Calculated properties

Within DFT (r2SCAN), Zr3Ru2IrGa3 (No. 189) is found to have a ΔE_f of -0.72 eV per atom.
Ti4InGeN2 (No. 187) was studied in DFT-PBEsol, where its ΔE_f equals -1.29 eV per atom.
Within SevenNet-l3i5 (machine-learned potential), Al4NP2As (No. 25) is found to have a ΔE_f of -0.61 eV per atom.
Ti3Zn2Ga (No. 65) was studied in DFT (LDA) (remark: doubtful: it includes the strain energy of another functional's geometry), where its ΔE_f equals -0.34 eV per atom.
RbNbF6 (R-3) was studied in DFT (r2SCAN), where its ΔE_f equals -3.42 eV per atom.
When Sc5Pb3 (P63/mcm) is measured, the formation enthalpy is -490 kJ/mol (by direct synthesis calorimetry). Sc5Pb3 (No. 193) was studied in HSE06, corrected for spin-orbit coupling, where its ΔE_f equals -0.59 eV per atom.
Within r2SCAN+rVV10, La2BiO2 (No. 72) is found to have a ΔE_f of -2.98 eV per atom.
Within hybrid DFT (HSE06), scandium(III) telluride (No. 70) is found to have a ΔE_f of -1.47 eV per atom.
Within r2SCAN+rVV10, Gd10C4Cl17 (P-1) is found to have a ΔE_f of -2.18 eV per atom.
Y2Ni3Cu4 (No. 69) was studied in DFT (r2SCAN), where its ΔE_f equals -0.27 eV per atom.
ErMn2O5 (No. 55) was studied in r2SCAN+U, where its ΔE_f equals -2.70 eV per atom.
TaV4 (No. 87) was studied in hybrid DFT (HSE06), where its ΔE_f equals 0.02 eV per atom.
Within DFT (r2SCAN), FePdPt (No. 15) is found to have a ΔE_f of -0.23 eV per atom.
Ta4InSnC2 (P-6m2) was studied in DFT (r2SCAN), where its ΔE_f equals -0.41 eV per atom.
Ba4PdSb2 (No. 122) was studied in r2SCAN+rVV10, where its ΔE_f equals -1.06 eV per atom.
Within DFT (r2SCAN), Ba3H5Br (Cmcm) is found to have a ΔE_f of -0.97 eV per atom.
Pt2CuZn5 (I4/mmm) was studied in DFT (LDA), where its ΔE_f equals -0.35 eV per atom.
Experiment gives EuS (Fm-3m) a formation enthalpy of -443.5 kJ/mol (rock-salt, 298 K). rock-salt europium(II) sulfide was studied in r2SCAN+rVV10, where its ΔE_f equals -2.49 eV per atom.
Within DFT (r2SCAN), a random alloy of HfMn0.5Al1.5 (P63/mmc) is found to have a ΔE_f of -0.46 eV per atom.
Within BEEF-vdW, WIr7 (No. 225) is found to have a ΔE_f of -0.13 eV per atom.
Within DFT (r2SCAN), SrPbCdO2Br2 (No. 8) is found to have a ΔE_f of -1.79 eV per atom.
Within r2SCAN+rVV10, BiCu(CO3)2 (No. 14) is found to have a ΔE_f of -1.27 eV per atom.
Cu5Zn2Ge (No. 139) was studied in revTPSS, where its ΔE_f equals -0.07 eV per atom.
NaCaSb (No. 216) was studied in RPA@r2SCAN, where its ΔE_f equals -0.91 eV per atom.